Computed values

When CdTe in Cmc2$_1$, orthorhombic is calculated with PBE+D3, the hole effective mass m$_h$* harmonically averaged over directions is 0.190 m₀. Measurements on CdTe (F-43m) find a hole mass of 0.72 mₑ (of the heavy hole). We ran G0W0 from HSE06 on tetragonal AgMnF3 in I4/mcm, #140 (start: HSE06) and found that its bandgap from single-shot GW on top of HSE06 is 4.33 eV, its minimum spin-conserving direct band gap (HSE06+G0W0) is 4.39 eV, its splitting between majority- and minority-spin conduction band edges in HSE06-based G0W0 is 0.00 eV and its VBM spin splitting (G0W0, HSE06 starting point) is 0.00 eV. When TiNiGa in P6$_3$/mmc, hexagonal is calculated with PBE, the calculated density is 7.00 g/cc, the decomposition energy ΔE$_d$ (compound minus competing phases) is 37 meV per atom, the E$_{coh}$ is 4.74 eV atom⁻¹ and the Fermi-level density of states is 0.78 per eV per atom. We ran r2SCAN+rVV10 on CuZn$_2$AlSe$_4$ in I$\bar{4}$, tetragonal and found that its calculated density is 5.10 g/cc, its decomposition energy ΔE$_d$ (compound minus competing phases) is 2 meV per atom and its E$_{coh}$ is 3.54 eV atom⁻¹. When rhombohedral LaAlO3 in R-3c (-0.5% biaxial strain in the (0001) plane) is calculated with r2SCAN, the computed band gap is 4.52 eV. In experiments on unstrained LaAlO3 (perovskite, R-3c), the band gap is 5.6 eV. When Al$_6$PAs$_5$ in Pm, monoclinic (biaxial ε$_∥$ = -1.5%, (001) plane) is calculated with rSCAN, the computed band gap is 1.56 eV. We ran r2SCAN on Cs$_4$Ag$_2$F$_{11}$ in P4mm, tetragonal and found that its computed min. direct gap is 0.17 eV. When WMoC in I-4m2 is calculated with r2SCAN, the K$_0$ is 315 GPa. When TbFeN$_2$ in P4/mmm, tetragonal is calculated with r2SCAN (remark: 4f moments left out), the largest site-resolved magnetic moment is 2.24 μ_B, the μ_0M_s is 0.00 T, the absolute spin polarisation at the Fermi level is 0.0 % and the FM stabilisation energy against the most favourable competing order is -173 meV per magnetic atom. We ran PBEsol on epsilon-Ti2N in P42/mnm (+2.4% biaxial strain in the (001) plane) and found that its average volume per atom is 12.5 A^3/atom. Experimentally, unstrained Ti2N (P42/mnm) has a volume of 12.37 Å³/atom (diffraction). We ran r2SCAN+rVV10 on RbTl$_3$S$_4$ in P4/mcc, tetragonal and found that its total magnetic moment per atom is 0.00 Bohr magnetons per atom. We ran PBE on ReAlSi in P4/mmm, tetragonal and found that its lowest plasma frequency ω$_p$ along any direction is 1.70 eV, its free-carrier plasma frequency along the direction where it is highest is 2.08 eV, its RMS Fermi velocity v$_F$,rms is 3.92 10⁵ m/s, its ρ × λ is 61.1 10⁻¹⁶ Ω m², its resistivity–mean free path product along the most favorable axis is 50.5 10⁻¹⁶ Ω m² and its resistivity scaling figure of merit ρ$_0$ × λ (worst axis) is 68.4 10⁻¹⁶ Ω m².